[PBEsol] β-gallium(III) selenide (Cc, No. 9), (001) biaxial strain, ε = +1.6%: atomic volume = 25 Å^3/atom; vs experiment: unstrained Ga2Se3 (Cc): volume 24.56 Å³/atom (diffraction)
[r2SCAN+rVV10] Cs2PrSmSe4 (P2/m, No. 10): conduction-band density-of-states effective mass = 1.1 mₑ, conduction band effective density of states N_c at room temperature = 2.8e+19 cm⁻³, spacing of the two lowest CBs = 0.01 eV, hole effective mass m_p* = 0.77 mₑ, hole density-of-states effective mass = 1.5 mₑ, VB effective density of states at room temperature = 4.5e+19 cm⁻³
[r2SCAN] NaLiCaMgP2 (P3m1, No. 156): calculated density = 2.25 g cm⁻³, E_compound − E_competing phases = 66 meV atom⁻¹, atomisation energy per atom = 3.12 eV atom⁻¹
[HSE06@PBE] Hf2N2O (C2/m, No. 12): theoretical band gap = 3.2 eV
[GFN1-xTB (tight binding)] PbSi5C2 (Amm2): bulk modulus B = 108 GPa
[PBEsol] CsIBr6 (R-3): onset energy of strong light absorption (abs. coeff. 10/μm) = 1.751 eV, spectral reflectance at 589 nm = 41.67 %, real part of the complex refractive index at 589 nm = 3.667, k (589 nm) = 1.835
[r2SCAN with spin–orbit coupling] Ti3P2S8 (P-3m1, No. 164): orbital moment of Ti for c-axis magnetisation = -0.008 μ_B, m_L(Ti) with spins along the a direction = -0.010 μ_B
[r2SCAN] Rb4AmO4 (C2/m, No. 12): N(E_F) = 0.037 per eV per atom